Q: What does r²SCAN+rVV10 give for Li3FeN2 (I-42d)?
A: The formation energy is -0.56 eV/atom.

Q: What does r²SCAN give for VMnCoN₃ (Cc)?
A: The magnetic moment is 0.33 μB/atom.

Task: estimate the r²SCAN result for LiPSe₂ (Cc).
Answer: density-of-states mass of the electrons 1.22 mₑ, electron mass in the lightest direction 0.19 mₑ, electron mass in the heaviest direction 5.95 mₑ, electrons' distance to the next band at their edge 1.76 eV, density-of-states mass of the holes 1.90 mₑ and hole mass in the lightest direction 0.64 mₑ

Task: estimate the PBE0@PBE result for CaCd2P2 (P-3m1) (+1.2% biaxial strain in the (0001) plane).
Answer: calculated band gap 2.17 eV
As measured, unstrained CaCd2P2 (P-3m1) has a band gap of 1.58 eV (powder, photoluminescence).

Task: estimate the r²SCAN+rVV10 result for SnPb₆Na (P4/mmm).
Answer: formation energy -0.06 eV/atom

Q: What does HSE (33% exact exchange) with charged-cell correction give for GaP doped to 10^17.35 cm⁻³ with magnesium, grown at 900 °C in 10^−1 bar of hydrogen with the anion chemical potential a fraction 0.4 of the way from the anion-poor to the anion-rich limit, and subsequently annealed at 550 °C?
A: The acceptor level is 0.0392 eV.

Q: What does LDA give for Ti₂Si₃C₅ (P3m1)?
A: The calculated band gap is 1.11 eV.

Task: estimate the r²SCAN result for W₂LuNaO₈ (P2).
Answer: magnetic moment 0.00 μB/atom

Q: What does GGA-PBEsol give for AlRh (P6₃/mmc)?
A: The density of states within about 0.2 eV of the Fermi level is 0.661 states/eV per atom, the shear modulus (Hill average) is 75.79 GPa, the Young's modulus (Hill average) is 200.7 GPa, the elastic constant C11 is 282.5 GPa, the elastic constant C12 is 102.4 GPa and the elastic constant C13 is 152.3 GPa.

Task: estimate the r²SCAN result for IrRhLu₂ (Fm3̄m).
Answer: density 14.46 g/cm³, energy above competing phases -8 meV/atom, cohesive energy 6.34 eV/atom and states at Fermi level 0.30 per eV per atom

Task: estimate the r²SCAN result for Ga₂Ir₃Fe₃ (I4̄2d).
Answer: density 13.86 g/cm³, energy above competing phases -13 meV/atom, cohesive energy 5.47 eV/atom and states at Fermi level 0.32 per eV per atom

Q: What does r²SCAN linear response give for CdI2-type TiCl₂ (P3̄m1)?
A: The Curie-Weiss temperature by linear response is -196 K.

Task: estimate the r²SCAN result for MnFeCo2B2 (Fmm2).
Answer: formation energy -0.21 eV/atom

Q: What does GGA-PBEsol give for IrRu₂Nb (P4/mmm)?
A: The density of states within about 0.2 eV of the Fermi level is 0.909 states/eV per atom, the mean Fermi velocity is 4.845 10⁵ m/s, the shear modulus (Hill average) is 166.9 GPa, the Young's modulus (Hill average) is 425.2 GPa, the elastic constant C11 is 461.8 GPa and the elastic constant C12 is 241.3 GPa.

Task: estimate the GGA-PBEsol result for MgGeN2 (P3m1).
Answer: shear modulus (Hill average) 71.84 GPa, Young's modulus (Hill average) 183.9 GPa, elastic constant C11 251.4 GPa, elastic constant C12 97.85 GPa and elastic constant C13 68.17 GPa

Task: estimate the GGA-PBEsol result for zinc-blende AlAs (F-43m) (-1% uniaxial strain along [111]).
Answer: volume 22.7 Å³/atom
In the lab, unstrained AlAs (F-43m) shows a volume of 22.67 Å³/atom (diffraction).

Task: estimate the anisotropic Eliashberg theory in PBEsol result for LuBe5 (P6/mmm).
Answer: superconducting temperature by anisotropic Eliashberg theory 0.3 K

Q: What does r²SCAN give for Ni2Po2Cl (P3m1) (remark: the magnetic order is undecided)?
A: The magnetic moment is 0.15 μB/atom.

Q: What does r²SCAN give for CaBaSi₂O₆ (P4/mmm)?
A: The calculated band gap is 3.46 eV.

Q: What does r²SCAN give for Ni₂YO₆ (P3̄1m)?
A: The volume is 10.8 Å³/atom.

Q: What does GGA-PBEsol give for Zr6OsSb2 (P-62m)?
A: The volume is 21.2 Å³/atom.

Task: estimate the r²SCAN result for ZrBeB (Pmmm).
Answer: density 5.20 g/cm³, energy above competing phases 72 meV/atom, cohesive energy 5.80 eV/atom and states at Fermi level 0.43 per eV per atom

Q: What does r²SCAN+U give for CrMgO₂ (I4/mcm)?
A: The volume is 10.7 Å³/atom.

Q: What does GGA-PBEsol give for Al (Fm3̄m) (-1.5% biaxial strain parallel to (001)) (remark: doubtful: the k-mesh, or the interpolation on it, may be too coarse)?
A: The density is 2.812 g/cm³, the mean distance to the nearest neighbour is 2.796 Å, the shortest distance from Al to its first shell of neighbours is 2.796 Å, the longest distance from Al to its first shell of neighbours is 2.839 Å and the strain normal to the (001) plane is 1.512 %.
As measured, unstrained Al (fcc, Fm-3m) has a density of 2.702 g/cm³ (293 K).

Q: What does GGA-PBE give for BiPtTh (F4̄3m)?
A: The density is 12.62 g/cm³, the energy above competing phases is 122 meV/atom, the cohesive energy is 5.62 eV/atom and the states at Fermi level is 1.15 per eV per atom.

Task: estimate the GGA-PBEsol result for RbO3F (R3m) (remark: doubtful: the cell is unstable against strain in DFT).
Answer: elastic constant C11 -111.9 GPa, elastic constant C12 155.4 GPa, elastic constant C13 4.10 GPa, elastic constant C33 13.23 GPa and elastic constant C44 -11.20 GPa

Q: What does r²SCAN give for GaLiK₂F₆ (P4/mmm)?
A: The electronic permittivity is 2.10, the lowest optical vibration at Γ is 84 cm⁻¹, the highest vibration at Γ, with the longitudinal shift is 587 cm⁻¹ and the mean frequency of the polar vibrations is 118 cm⁻¹.

Task: estimate the r²SCAN result for La2Ru3Ge5 (Ibam).
Answer: density 8.40 g/cm³, energy above competing phases 14 meV/atom, cohesive energy 5.30 eV/atom and states at Fermi level 0.18 per eV per atom

Q: What does r²SCAN give for BaC₄O₄ (I4/mcm)?
A: The density is 3.29 g/cm³, the energy above competing phases is 320 meV/atom and the cohesive energy is 6.14 eV/atom.

Q: What does TPSS give for hafnon (HfSiO₄)?
A: The hole mass (harmonic mean over directions) is 2.342 m_e.

Q: What does r²SCAN+D4 give for TiTeSe (P3m1)?
A: The barrier to sliding is 2.30 meV/Å² and the barrier to sliding, at the harder gap if there are two is 2.30 meV/Å².

Q: What does r²SCAN give for Ir₂MnZr (P4/mmm)?
A: The bulk modulus is 210 GPa.